[hybrid DFT (HSE06)] C15 Co₂Ti in Fd3̄m, Cd-on-Ti substitution, 1 out of 8: average DOS within approximately ±0.4 eV of the Fermi level = 0.815 states/eV per atom
[DFT (r2SCAN)] potassium tetrafluoropalladate(II) in C2/m: electron effective mass along b = 2.5 m0, me* (⊥ ab) = 27 m0
[DFT (r2SCAN)] NiAs-type SnCu(101̄1) surface, Cu termination above Sn: electron work function = 4.24 eV
[r²SCAN shifted to the HSE06 gap] AlAgLi₂F₆ in R3: absorption threshold for vertical transitions at α = 1 μm⁻¹ = 6.24 eV, theoretical blueshift of the absorption onset from the bandgap = 0.86 eV, absorption threshold for vertical transitions at α = 10 μm⁻¹ = 8.72 eV, direct contribution to the absorption coefficient at 589 nm = 0.00 per μm, ideal PCE at 0.5 μm absorber thickness (direct transitions only) = 0.0 %
[PET-OMat-S (machine-learned potential)] Al₂CuCo in P4/mmm (remark: without LO-TO splitting): highest phonon wavenumber at q = 0 (without LO–TO splitting) = 348 cm⁻¹
[r²SCAN+U] FeO in C2/c (remark: without LO-TO splitting): highest phonon wavenumber at q = 0 (without LO–TO splitting) = 522 cm⁻¹; vs experiment: FeO (rock salt, Fm-3m): highest zone-centre phonon 320 cm⁻¹ (inelastic neutron scattering)
[r²SCAN+U, scaled to measurement] alpha-calcium pentafluoroaluminate: Mn²⁺ emission energy (r2SCAN+U) = 2.37 eV
[r²SCAN+rVV10] PdCs₈I₆ in Fm3̄m: net magnetization = 0.00 μB/atom